Values from experiment

formula, source, unit cell volume
"Sr2MnSi2O7 (melilite, tetragonal, P-421m, Z = 2, 10 K, neutron powder diffraction)", measured, "339.6 Å³, or 14.15 Å³ per atom"
"EuTl2 (P63/mmc, Z = 2, powder, diffraction)", measured, "174.8 Å³, or 29.14 Å³ per atom"
"AgZnF3 (cubic perovskite, Pm-3m, 5 atoms per cell)", measured, "63.04 Å³, or 12.61 Å³ per atom"
"Be5Pd (C15b, F-43m, 24 atoms per cell, ordered)", measured, "214.1 Å³, or 8.92 Å³ per atom"
"HfMo2 (Fd-3m, Z = 8, diffraction)", measured, "431.2 Å³, or 17.97 Å³ per atom"
"Na (bcc, Im-3m, 2 atoms per cell)", measured, "75.69 Å³, or 37.84 Å³ per atom"
"Cd41Ir8 (R-3, hexagonal axes, 147 atoms per cell, 293 K, diffraction)", measured, "3081 Å³, or 20.96 Å³ per atom"
"InBO3 (R-3c, hexagonal axes, 30 atoms per cell, 296 K, diffraction)", measured, "310.8 Å³, or 10.36 Å³ per atom"
"C10H4S (P21/c, Z = 4, 173 K, diffraction)", measured, "645 Å³, or 10.75 Å³ per atom"
"Tb4Si2S3O7 (I41/amd, Z = 8, diffraction)", measured, "1887 Å³, or 14.74 Å³ per atom"
"LaFe2Ge2 (CeAl2Ga2 type, I4/mmm, 10 atoms per cell)", measured, "178.7 Å³, or 17.87 Å³ per atom"
"NaYSe2 (NaFeO2 type, R-3m, hexagonal axes, 12 atoms per cell)", measured, "305.8 Å³, or 25.48 Å³ per atom"